Simulation summary

| Compound | Symmetry | Case | Functional | Result | experiment |
|---|---|---|---|---|---|
| C54 TiSi2 | Fddd | spin-orbit: if heavy | r2SCAN with the coupling to phonons | Sommerfeld coefficient γ in r2SCAN, with any correction for spin-orbit coupling 3.26 mJ/(mol K²) | Sommerfeld coefficient 3.36 mJ/(mol K²) (face-centred orthorhombic, single crystal, low-temperature heat capacity) |
| alpha-titanium | P6<sub>3</sub>/mmc | - | r2SCAN with the coupling to phonons | Sommerfeld coefficient γ in r2SCAN, with any correction for spin-orbit coupling 2.86 mJ/(mol K²) | Sommerfeld coefficient 3.35 mJ/(mol K²) (normal state, low-temperature heat capacity) |
| Pt | Fm-3m | - | Eliashberg theory (on r2SCAN's linear response, with PBEsol's spin-orbit correction) | Sommerfeld coefficient γ in r2SCAN, with any correction for spin-orbit coupling 6.33 mJ/(mol K²); superconducting temperature by anisotropic Eliashberg theory in r2SCAN, with any correction for spin-orbit coupling 1.8 K; electron-phonon coupling λ 0.574; superconducting temperature by isotropic Eliashberg theory in r2SCAN, with any correction for spin-orbit coupling 1.4 K; London penetration depth without defects in r2SCAN, with any correction for spin-orbit coupling 33 nm; coherence length without defects in r2SCAN, with any correction for spin-orbit coupling 270 nm | Sommerfeld coefficient 6.8 mJ/(mol K²) (low-temperature calorimetry), electron–phonon coupling constant 0.6 (empirical, from tunnelling, Tc and specific heat) |
| PtTe | R-3m | - | Eliashberg theory (on r2SCAN's linear response, with PBEsol's spin-orbit correction) | Sommerfeld coefficient γ in r2SCAN, with any correction for spin-orbit coupling 3.03 mJ/(mol K²); superconducting temperature by anisotropic Eliashberg theory in r2SCAN, with any correction for spin-orbit coupling 0.3 K; electron-phonon coupling λ 0.42; superconducting temperature by isotropic Eliashberg theory 0.2 K; London penetration depth without defects in r2SCAN, with any correction for spin-orbit coupling 43 nm; coherence length without defects in r2SCAN, with any correction for spin-orbit coupling 3083 nm | Sommerfeld coefficient 3 mJ/(mol K²) (from 0.63 to 2.3 K, from the heat capacity, on a single crystal), superconducting temperature 0.57 K (by resistivity, susceptibility and heat capacity, on single crystals) |
| IrGe | Pnma | - | Eliashberg theory (on r2SCAN's linear response, with PBEsol's spin-orbit correction) | Sommerfeld coefficient γ in r2SCAN, with any correction for spin-orbit coupling 4.79 mJ/(mol K²); superconducting temperature by anisotropic Eliashberg theory in r2SCAN, with any correction for spin-orbit coupling 4.9 K; electron-phonon coupling λ 0.82; superconducting temperature by isotropic Eliashberg theory 4.3 K; spread of the superconducting gap over the Fermi surface in r2SCAN, with any correction for spin-orbit coupling 57 %; London penetration depth without defects in r2SCAN, with any correction for spin-orbit coupling 56 nm | Sommerfeld coefficient 3.52 mJ/(mol K²) (below 6 K, from the heat capacity, on a polycrystal), electron–phonon coupling constant 0.78 (polycrystal, by McMillan's formula, McMillan formula from measured Tc and calorimetric Debye temperature), superconducting temperature 4.7 K (B13, MnP type) |
| fluorite-type CoSi2 | Fm-3m | spin-orbit: if heavy | r2SCAN with the coupling to phonons | Sommerfeld coefficient γ in r2SCAN, with any correction for spin-orbit coupling 3.15 mJ/(mol K²) | Sommerfeld coefficient 3.69 mJ/(mol K²) (low-temperature specific heat) |
| LaRh3B2 | P6/mmm | spin-orbit: if heavy | r2SCAN with the coupling to phonons | Sommerfeld coefficient γ in r2SCAN, with any correction for spin-orbit coupling 12.67 mJ/(mol K²) | Sommerfeld coefficient 11.82 mJ/(mol K²) (from the heat capacity, on a polycrystal) |
| TiNb<sub>3</sub> | P2/m | - | r2SCAN with the coupling to phonons | Sommerfeld coefficient γ in r2SCAN, with any correction for spin-orbit coupling 29.57 mJ/(mol K²) | Ti0.25Nb0.75 (alloy, Im-3m): Sommerfeld coefficient 10.22 mJ/(mol K²) (normal state, low-temperature specific heat) |